{"compound": "indium sulfide (In6S7)", "space_group": "P21/m", "method": "B3LYP", "calculated direct band gap [eV]": 1.61, "experiment": "band gap 0.64 eV (single crystal, electrical conductivity and Hall coefficient against temperature)"}
{"compound": "aluminum telluride (Al2Te5)", "space_group": "Cmc21", "method": "HSE06", "calculated direct band gap [eV]": 1.73, "calculated electronic band gap E_g with SOC included [eV]": 1.35, "calculated smallest same-k valence-to-conduction gap with SOC [eV]": 1.46}
{"compound": "AgCeNSe", "space_group": "P4/nmm", "method": "HSE06", "calculated direct band gap [eV]": 1.62, "calculated electronic band gap E_g with SOC included [eV]": 1.40, "calculated smallest same-k valence-to-conduction gap with SOC [eV]": 1.40}
{"compound": "Mg2SnS4", "space_group": "P4122", "method": "HSE06", "calculated direct band gap [eV]": 2.56, "calculated electronic band gap E_g with SOC included [eV]": 2.47, "calculated smallest same-k valence-to-conduction gap with SOC [eV]": 2.55, "experiment": "Mg2SnS4 (orthorhombic, Pnma): band gap 2.05 eV (approximate)"}